crystal	space group	case	method	remark	result	observed
Na4H2ClBr	P2/m	at p = 6 GPa	DFT-PBEsol	-	wavenumber of the lowest-lying optical phonon at the Brillouin zone centre (negative if imaginary) 67.88 1/cm	-
CrCuSe2	R3m	at p = 10 GPa	MACE-MPA-0 (machine-learned potential)	-	wavenumber of the lowest-lying optical phonon at the Brillouin zone centre (negative if imaginary) 89.74 1/cm	-
Pd5Sn	C2/m	+3% biaxial strain in the (010) plane	DFT-PBEsol	-	wavenumber of the lowest-lying optical phonon at the Brillouin zone centre (negative if imaginary) 106.2 1/cm	-
HgNa2Cs2As2	R-3m	-	DFT (r2SCAN)	-	wavenumber of the lowest-lying optical phonon at the Brillouin zone centre (negative if imaginary) 29.15 1/cm	-
TaGaO4	Cmmm	-	DFT (LDA)	-	wavenumber of the lowest-lying optical phonon at the Brillouin zone centre (negative if imaginary) 104.2 1/cm	-
hafnon (HfSiO4)	-	-1% axial strain in the [110] direction	DFT (r2SCAN)	-	wavenumber of the lowest-lying optical phonon at the Brillouin zone centre (negative if imaginary) 141.4 1/cm; κl,avg (300 K) 20.38 W/mK; basal-plane (⊥ c) lattice thermal conductivity at room temperature 19.79 W/mK; c-axis lattice thermal conductivity at room temperature 21.54 W/mK; directionally averaged lattice thermal conductivity at room temperature without isotope scattering 20.52 W/mK	unstrained HfSiO4 (I41/amd): thermal conductivity 13.3 W/(m K) (polycrystal, 97.6% dense, 303 K, laser flash and hot disk), thermal conductivity 11 W/(m K) (polycrystal, 295 K)
Sb2Se2Te	R-3m	shear strain of +3% between the [11-20] and [0001] directions	rVV10	-	wavenumber of the lowest-lying optical phonon at the Brillouin zone centre (negative if imaginary) 40.27 1/cm	-
CdAg2I4	I-42m	biaxial ε∥ = +1.2%, (100) plane	DFT (r2SCAN)	-	wavenumber of the lowest-lying optical phonon at the Brillouin zone centre (negative if imaginary) 28.42 1/cm; mean high-frequency relative permittivity 4.282; n_avg (long-wavelength limit, mean over directions) 2.069	-
Ni3Nb	R-3m	-	SevenNet-l3i5 (machine-learned potential)	-	wavenumber of the lowest-lying optical phonon at the Brillouin zone centre (negative if imaginary) 86.20 1/cm	-
AlGaIn2As4	I-42m	-	DFT (r2SCAN)	-	wavenumber of the lowest-lying optical phonon at the Brillouin zone centre (negative if imaginary) 69.88 1/cm; κl,avg (300 K) 19.81 W/mK; basal-plane (⊥ c) lattice thermal conductivity at room temperature 20.88 W/mK; c-axis lattice thermal conductivity at room temperature 17.69 W/mK; directionally averaged lattice thermal conductivity at room temperature without isotope scattering 19.89 W/mK	-
Au2SrBa3O4Br2	Cm	-	DFT (r2SCAN)	-	wavenumber of the lowest-lying optical phonon at the Brillouin zone centre (negative if imaginary) 41.16 1/cm; mean high-frequency relative permittivity 3.620; n_avg (long-wavelength limit, mean over directions) 1.903	-
InTi2LuC	P4/mmm	-	SOGGA	-	wavenumber of the lowest-lying optical phonon at the Brillouin zone centre (negative if imaginary) 103.7 1/cm	-
Ga2Au3Sr	P6/mmm	-	hybrid DFT (HSE06)	-	wavenumber of the lowest-lying optical phonon at the Brillouin zone centre (negative if imaginary) 38.92 1/cm	-
Cs2As2TeSSe4	P1	-	DFT (r2SCAN)	-	wavenumber of the lowest-lying optical phonon at the Brillouin zone centre (negative if imaginary) 20.55 1/cm	-
Ca2BiSb2	Immm	-	HISS	-	wavenumber of the lowest-lying optical phonon at the Brillouin zone centre (negative if imaginary) 48.94 1/cm	-
AuCu2PS4	I-42m	-	DFT-PBEsol	-	wavenumber of the lowest-lying optical phonon at the Brillouin zone centre (negative if imaginary) 15.80 1/cm	-
Zn2PdAg	P4/mmm	-	DFT-PBEsol	-	wavenumber of the lowest-lying optical phonon at the Brillouin zone centre (negative if imaginary) 66.85 1/cm	-
AgNaPo	P4/nmm	-	PBEsol+D3(BJ)-ATM+SOC	-	wavenumber of the lowest-lying optical phonon at the Brillouin zone centre (negative if imaginary) 25.57 1/cm	-
Sn3InLu2O6	C2/m	biaxial ε∥ = -1%, (010) plane	DFT-PBEsol	-	wavenumber of the lowest-lying optical phonon at the Brillouin zone centre (negative if imaginary) 43.46 1/cm	-
W2NiCoSb4	P-3m1	-	SevenNet-l3i5 (machine-learned potential)	doubtful: it relaxed to a cell whose proportions differ from the given one's by over 8%	wavenumber of the lowest-lying optical phonon at the Brillouin zone centre (negative if imaginary) 54.82 1/cm	-
Cs2SeF2Cl4	I4/mmm	+0.75% axial strain in the [110] direction	DFT (r2SCAN)	-	wavenumber of the lowest-lying optical phonon at the Brillouin zone centre (negative if imaginary) -28.37 1/cm; mean high-frequency relative permittivity 2.870; n_avg (long-wavelength limit, mean over directions) 1.694	-
CdLiKS2	I-4m2	-	DFT-PBEsol	-	wavenumber of the lowest-lying optical phonon at the Brillouin zone centre (negative if imaginary) 58.73 1/cm; mean high-frequency relative permittivity 4.635; n_avg (long-wavelength limit, mean over directions) 2.153	-
Ca2SrBaGe2	Pmn21	cell parameters taken from BaSrCa2Sn2	hybrid DFT (HSE06)	-	wavenumber of the lowest-lying optical phonon at the Brillouin zone centre (negative if imaginary) 46.04 1/cm	-
Bi2Te3-type In2Te3	R-3m	+4.5% axial strain in the [11-20] direction	rVV10	-	wavenumber of the lowest-lying optical phonon at the Brillouin zone centre (negative if imaginary) -29.24 1/cm	-
Al2Cu2Pt	Cm	-	DFT-PBEsol	-	wavenumber of the lowest-lying optical phonon at the Brillouin zone centre (negative if imaginary) 119.2 1/cm; λep 0.315; mean free path of electrons at room temperature 11.68 nm	-
GaAgFr2F6	Fm-3m	biaxial ε∥ = -1.5%, (111) plane	HSE03	-	wavenumber of the lowest-lying optical phonon at the Brillouin zone centre (negative if imaginary) 56.41 1/cm	-
PdW4	Fmmm	-	DFT-PBEsol	-	wavenumber of the lowest-lying optical phonon at the Brillouin zone centre (negative if imaginary) -66.89 1/cm	-
Sr2CN2F2	P-3m1	+0.5% axial strain in the [1-100] direction	DFT-PBEsol	-	wavenumber of the lowest-lying optical phonon at the Brillouin zone centre (negative if imaginary) 70.29 1/cm	-
α-quartz GeO2	-	-	DFT-PBEsol	-	wavenumber of the lowest-lying optical phonon at the Brillouin zone centre (negative if imaginary) 114.3 1/cm; mean high-frequency relative permittivity 3.207; n_avg (long-wavelength limit, mean over directions) 1.791; optical anisotropy Δn (ne − no) 0.034	refractive index 1.735 (quartz), size of the birefringence 0.04 (hexagonal); GeO2 (P42/mnm): electronic permittivity 4.4 (along c)
K2PtF4Cl2	I4/mmm	-	PET-MAD-S 1.6 (machine-learned potential)	-	wavenumber of the lowest-lying optical phonon at the Brillouin zone centre (negative if imaginary) -71.27 1/cm	-
Pd3La2	Immm	-	DFT-PBEsol	-	wavenumber of the lowest-lying optical phonon at the Brillouin zone centre (negative if imaginary) 53.77 1/cm	-
SrSc2S4	I422	on the lattice of SrAl2S4	r2SCAN+D3(BJ)-ATM	-	wavenumber of the lowest-lying optical phonon at the Brillouin zone centre (negative if imaginary) 51.09 1/cm; mean high-frequency relative permittivity 5.495; n_avg (long-wavelength limit, mean over directions) 2.344	-